Computed values

According to GGA-PBEsol, CoAu2CuSn2 (Immm) (-1.5% uniaxial strain along [100]) (remark: not the ground state) has a unit-cell parameter a of 3.818 Å, a cell length b of 4.205 Å, a c lattice constant of 12.82 Å, a crystallographic density Dx of 12.17 g/cm³, an average nearest-neighbor distance ⟨dNN⟩ of 2.644 Å and a minimum first-shell distance around Sn of 2.700 Å. According to HSE06+D3, HgO (P3_221) (remark: doubtful: two programs disagree under rev-vdW-DF2) has a unit-cell parameter a of 3.676 Å, a c lattice constant of 8.851 Å, an average nearest-neighbor distance ⟨dNN⟩ of 2.031 Å, a minimum first-shell distance around O of 2.031 Å and a maximum distance from O to its first-shell neighbors of 2.031 Å. In the lab, HgO (P3221) shows a = 3.577, c = 8.681 Å (diffraction). At the vdW-DF-cx level, Ga2Y (P6/mmm) shows a unit-cell parameter a of 4.180 Å and a c lattice constant of 4.038 Å. In experiments on Ga2Y (P6/mmm), a = 4.217, c = 4.111 Å (AlB2 type). At the HSE06 hybrid DFT level, Cs3SO4H (P-43m) (+1% uniaxial strain along [111]) shows a unit-cell parameter a of 6.022 Å, a crystallographic density Dx of 3.770 g/cm³, an average nearest-neighbor distance ⟨dNN⟩ of 2.157 Å, a minimum first-shell distance around O of 1.476 Å, a maximum distance from O to its first-shell neighbors of 1.476 Å and a ⟨ε⊥⟩ of -0.266 %. At the r2SCAN+D3(BJ) level, TiSe2 (R3m) shows a unit-cell parameter a of 3.480 Å, a c lattice constant of 18.89 Å, a crystallographic density Dx of 5.174 g/cm³ and an average nearest-neighbor distance ⟨dNN⟩ of 2.565 Å. When TiSe2 (hexagonal, P-3m1) is measured, the density is 5.26 g/cm³. At the r2SCAN meta-GGA level, W substituting for Sn (W_Sn) in SnZnCu2Se4 (I-42m) (1 in 4) shows a unit-cell parameter a of 5.679 Å, a c lattice constant of 11.33 Å, a ⟨dNN⟩ (dopant site, 4-fold coordination) of 2.441 Å and a relative change in volume per atom of -1.205 %. At the r2SCAN meta-GGA level, NiZrHfS4 (Cm) (+1% biaxial strain in the (001) plane) shows a unit-cell parameter a of 13.31 Å, a cell length b of 3.710 Å, a c lattice constant of 6.267 Å, a crystallographic density Dx of 5.581 g/cm³, an average nearest-neighbor distance ⟨dNN⟩ of 2.360 Å and a minimum first-shell distance around Hf of 2.497 Å. At the r2SCAN meta-GGA level, Zr substituting for Nb (Zr_Nb) in NiNb2 (I4/mcm) (1 in 16) shows a unit-cell parameter a of 6.220 Å, a c lattice constant of 4.877 Å, a ⟨dNN⟩ (dopant site, 15-fold coordination) of 3.021 Å and a relative change in volume per atom of 0.951 %.